Calculated properties

| crystal | symmetry | system | method | result | experiment |
|---|---|---|---|---|---|
| CsZn2InCl8 | R-3 | - | r2SCAN+rVV10 | hull distance 28 meV/atom; cohesive energy per atom 3.04 eV atom⁻¹; theoretical density 3.52 g/cm^3 | - |
| Mg3HgSe4 | Pmn21 | interstitial Se | HSE06 | trap level E_t − E_v (2+/0) 0.59 eV; trap depth E_c − E_t (2+/0) 1.98 eV | - |
| TiNi6Ga | P4/mmm | - | r²SCAN | electron occupation of the 3d subshell per titanium atom 3.0; centre of gravity of the occupied Ti 3d states with respect to the Fermi energy -2.74 eV; electron occupation of the 3d subshell per nickel atom 8.9; centre of gravity of the occupied Ni 3d states with respect to the Fermi energy -2.01 eV; electron occupation of the 4s subshell per gallium atom 1.3; centre of gravity of the occupied Ga 4s states with respect to the Fermi energy -7.51 eV | - |
| C24H20Cl2O2 | P-1 | - | r2SCAN+rVV10 | E_form -0.11 eV atom⁻¹ | - |
| Hf4FeCoP2 | Pm | - | r²SCAN | electron occupation of the 5d subshell per hafnium atom 3.1; centre of gravity of the occupied Hf 5d states with respect to the Fermi energy -2.36 eV; electron occupation of the 3d subshell per iron atom 6.8; centre of gravity of the occupied Fe 3d states with respect to the Fermi energy -2.22 eV; electron occupation of the 3d subshell per cobalt atom 7.9; centre of gravity of the occupied Co 3d states with respect to the Fermi energy -1.87 eV | - |
| MgSrB₂O₅ | P2₁/c, monoclinic | - | HSE06 | theoretical band gap 6.62 eV | - |
| CsCl-type ruthenium monosilicide | Pm3̄m, cubic | (210) facet | r²SCAN | specific surface energy 2.00 J/m^2 | - |
| NiCuP₂O₇ | C2, monoclinic | - | r2SCAN+U | electron occupation of the 2p subshell per oxygen atom 5.1; normalized first moment of the occupied O 2p projected density of states about the VBM -3.39 eV | - |
| Ba₂NBr | R3̄m, rhombohedral | holes | HSE06 + SOC | maximum S²σ/τ at 300 K 19 ×10¹⁰ W/(m K² s); maximum S²σ/τ at 600 K 30 ×10¹⁰ W/(m K² s); maximum S²σ/τ at 900 K 36 ×10¹⁰ W/(m K² s) | - |
| AgCuGeSe3 | Cc | - | r²SCAN | bulk-to-shear modulus ratio 2.85; longitudinal speed of sound 3.91 km s⁻¹; S-wave velocity V_S 1.91 km s⁻¹; average sound speed v_avg 2.15 km s⁻¹; Debye temp. 223 K; κ_min 0.52 W/m-K | - |
| copper thiophosphate | P4̄3m, cubic | - | PBEsol | mean atomic volume 16.8 Å³/atom | Cu3PS4 (Pmn21): volume 17.52 Å³/atom (diffraction) |
| In₃Ag | Pm3̄m, cubic | - | r²SCAN | unscreened intraband plasma energy 6.75 eV; lowest plasmon energy 10.43 eV; quasi-static Q_LSPR (−ε_1/ε_2) at 633 nm 1.5; absorptance averaged over the solar spectrum in the opaque limit 19 %; daylight transmittance of a 10 nm film 18 %; average interband contribution to Im(ε) in the 800–2500 nm range 44 | - |